| Crystal | Symmetry | Case | Method | Result | experiment |
|---|---|---|---|---|---|
| C$_{11}$H$_9$Cl$_2$N$_3$O | P$\bar{1}$ | - | r2SCAN+rVV10 shifted to the HSE06 gap | refractive index n at 25° from [100] (λ = 589 nm) 1.71; refractive index at 21° from [001] at a wavelength of 589 nm 1.83; RI (λ = 589 nm, close to the ac-plane normal) 1.88 | - |
| Pt7Ga2Sn | I4/mmm | (100) surface, 8.1 Å film | hybrid DFT (HSE06) | density of electronic states g(E) within roughly 0.2 eV on either side of the Fermi level 0.300 states/eV per atom | - |
| Ti3Mn8Ga | Cm | - | DFT (r2SCAN) | elastic constant C$_{46}$ 0.3 GPa | - |
| C12H12N6O4 | P-1 | - | r2SCAN+rVV10 | volume 9.6 Å³ per atom | volume = 10.56 Å³/atom (293 K, diffraction) |
| Sr3AlV2O9 | P-3m1 | - | r2SCAN+U | Re ε$_r$ at 633 nm wavelength 6.0; imaginary relative permittivity (2nk) at 633 nm 0.11 | - |
| Cr4RuIr3 | I4/mmm | - | DFT (r2SCAN) | EFG V$_{zz}$ (Cr) -0.88 ×10²¹ V/m²; η$_Q$(Cr) 0.68; abs(C$_Q$) for Cr 3.17 MHz; highest-frequency Cr NQR line 1.71 MHz; η$_Q$(Ru) 0.00 | - |
| yttrium titanium telluride Y$_2$TiTe$_4$ | C2/m | - | r2SCAN+rVV10 shifted to the HSE06 gap | 589 nm refractive index along an indicatrix axis inclined at 43° to b 3.19; 589 nm refractive index along an indicatrix axis inclined at 48° to b 3.37; refractive index at 19° from [001] at a wavelength of 589 nm 3.24 | - |
| rubidium lithium lead iodide RbLiPbI$_4$ | P2$_1$/m | - | r2SCAN+rVV10 | energy above the hull (EAH) 45 meV/atom; cohesive energy per atom 2.79 eV atom⁻¹; mass density 4.88 g/cm^3; SOC-corrected formation energy -1.121 eV atom⁻¹ | - |
| C$_8$H$_{26}$Al$_2$N$_4$ | P$\bar{1}$ | at 3 GPa | GW (G0W0 from PBE) | computed band gap 5.96 eV | - |
| bismuth copper oxide BiCu$_2$O$_4$ | I4$_1$/a | - | DFT (r2SCAN) | rate of change of the band gap with pressure -11.5 meV/GPa; computed ∂E$_g$/∂(ln V) 1.75 eV; computed hydrostatic deformation potential of the lowest direct gap (dE/d ln V) 1.72 eV; d(log moment)/d(log volume) 0.01; bulk modulus of elasticity 152 GPa | - |
| tetragonal BaMoO$_4$ | - | - | AM05 | shear modulus (isotropic average) 23.8 GPa; orientation-averaged Young's modulus 62.7 GPa; Poisson's ratio (polycrystalline average) 0.318; second-order elastic constant C$_{11}$ 90.5 GPa; second-order elastic constant C$_{12}$ 49.3 GPa; second-order elastic constant C$_{13}$ 40.5 GPa | - |
| platinum gallium chromium oxide PtGaCrO$_6$ | P4$_2$nm | evaluated at temperature T = 300 K | DFT (r2SCAN) | phonon frequency below which 50% of the heat is carried 81 cm-1; phonon frequency below which 90% of the heat is carried 155 cm-1 | - |
| Mg$_{16}$GaAl$_{12}$ intermetallic | Cm | - | DFT (r2SCAN) | N_4s(E$_F$) of Ga in states/(eV·Ga atom) 0.15; N_4p(E$_F$) of Ga in states/(eV·Ga atom) 0.40; N_3p(E$_F$) of Al in states/(eV·Al atom) 0.31 | - |
| rutile GeO$_2$ | P4$_2$/mnm | As replacing Ge adjacent to As replacing Ge (As$_{\mathrm{Ge}}$–As$_{\mathrm{Ge}}$) | hybrid DFT (HSE06) | defect magnetic moment μ in the q = +2 state 0 μB; defect magnetic moment μ in the q = 0 state 0 μB | - |
| TiIrPtZn intermetallic | I$\bar{4}$m2 | - | DFT (r2SCAN) | plasma frequency along the a axis 2.9 eV; c-axis plasma frequency 8.1 eV | - |
| Pd$_2$AgSn$_2$ intermetallic | P$\bar{3}$m1 | - | hybrid DFT (HSE06) | computed band gap 0.00 eV | - |
| Sn2C3 | R3m | at 2 GPa | DFT (r2SCAN) | volume 14.1 Å³ per atom | - |
| La$_2$O$_2$(N$_2$)(NO$_3$)$_2$ | C2/m | - | r2SCAN+U | computed min. direct gap 3.62 eV | - |
| scandium indium sulfide ScInS$_3$ | Fddd | - | r2SCAN+rVV10 | modulus of rigidity 34 GPa; tensile modulus 84 GPa | - |
| YMgGa intermetallic | P$\bar{6}$2m | - | DFT (r2SCAN) | mean atoms-in-molecules (AIM) charge on Y 1.51 e; mean atoms-in-molecules (AIM) charge on Mg 1.38 e; mean atoms-in-molecules (AIM) charge on Ga -2.89 e | - |
| beta-KSiH$_3$ | - | conduction electrons | r2SCAN + spin-orbit coupling | peak τ-scaled power factor σS²/τ at 300 K under the constraint abs(S) ≥ 100 μV K⁻¹ 12 ×10¹⁰ W/(m K² s) | - |
| barium silver sulfide Ba$_3$Ag$_2$S$_4$ | C2/m | holes | r2SCAN + spin-orbit coupling | Seebeck coefficient α for a doping density of 1e+18/cm³ at 600 K 700 μV/K; Seebeck coefficient α for a doping density of 1e+19/cm³ at 600 K 502 μV/K; Seebeck coefficient α for a doping density of 1e+20/cm³ at 600 K 308 μV/K; Seebeck coefficient α for a doping density of 1e+21/cm³ at 600 K 140 μV/K | - |
| TiPt$_2$Zn$_3$ intermetallic | C2/m | - | DFT (r2SCAN) | density of states at the Fermi level with spin-orbit coupling 0.29 per eV per atom; cohesive energy with SOC 3.84 eV atom⁻¹ | - |
| CdC$_{12}$N$_2$H$_{10}$Br$_2$ | P$\bar{1}$ | (1 $\bar{1}$ 1) surface plane, 2 H termination above CdC$_{12}$N$_2$H$_6$Br$_2$ | r2SCAN+rVV10 | mean tensile surface stress (τ$_{11}$ + τ$_{22}$)/2 0.2 N/m | - |